Compound; Space group; System; Theory; Remark; Volume [Å³/atom]; experiment
La2Zn3Ga; Fmmm; -; DFT-r2SCAN; -; 23.3; -
Sm3CBr5; P-1; -; r²SCAN+rVV10; -; 28.9; -
Cu2ZnGeS4; Ama2; under biaxial strain of +0.75% in the (100) plane; PET-OMat-S (machine-learned potential); -; 19.6; -
ordered AlAs0.25Sb0.75; I-42m; -; CAM-B3LYP; -; 27.6; -
ruarsite (RuAsS); -; -; DFT-r2SCAN; -; 16.2; -
ordered Ge0.5Si0.5C; P-4m2; under biaxial strain of +1% in the (001) plane; MACE-MPA-0 (machine-learned potential); -; 11.6; -
PuPdSn; P63/mmc; -; DFT-r2SCAN; -; 21.4; -
Ca2Pd4AuAs3; P-4m2; -; DFT-r2SCAN; -; 19.2; -
BeMg3Se4; I-42m; -; SCAN0; -; 23.3; -
Y2Al3Si; Pmm2; -; DFT-r2SCAN; -; 21.1; -
NH4FeBr3; P1; -; r²SCAN+U+rVV10; -; 16.4; -
Ag2GaAl2; P-3m1; -; DFT-PBEsol; -; 17.8; -
Zr0.25Sc0.75B12; Fm-3m; random substitutional alloy; DFT-r2SCAN; -; 7.8; -
Fr3RbF4; Cmmm; -; DFT-r2SCAN; -; 27.6; -
Ga4V7O16; R-3m; -; DFT-r2SCAN; -; 12.0; -
MnFeHfGe2; I-4m2; -; DFT-HSE06; doubtful; 16.0; -
Hf4MnRh3; P4/mmm; -; DFT-HSE06; -; 16.8; -
Ni3B; I-4; -; DFT-PBEsol; -; 9.0; Ni3B (Pnma): volume 9.48 Å³/atom (293 K, diffraction)
RbNa2H3; Immm; -; DFT-r2SCAN; -; 18.3; -
ordered Mg0.5Zn0.5Se; P-4m2; at 2 GPa; HSE03; -; 23.9; -
TiCu5Au4; C2/m; -; SevenNet-0 (machine-learned potential); -; 14.9; -
InAsO4; Cmcm; -; AM05; -; 13.4; -
Fr2LiLuCl6; Fm-3m; -; r²SCAN+rVV10; -; 28.1; -
Ba2Sr2Pt; P4/mmm; -; DFT-r2SCAN; -; 48.8; -
CsErSe2; R-3m; -; HSEsol; -; 30.7; -
La3BiCu2O8; P4mm; -; r²SCAN+U; -; 14.2; -
La4Ni6Au2SiGe7; I-42m; -; DFT-HSE06; -; 17.7; -
CsZnVCl6; C2; -; r²SCAN+U+rVV10; -; 29.4; -
ScFeRu4Ga2; P4/mmm; -; DFT-r2SCAN; -; 13.9; -
NbCo4Al3; I4/mmm; under biaxial strain of -1% in the (001) plane; DFT-r2SCAN; -; 12.1; -
ordered HfS1.5Te0.5; Pm; -; BEEF-vdW; -; 26.7; -
Bi5Se8; F-43m; -; r²SCAN+rVV10; -; 33.0; -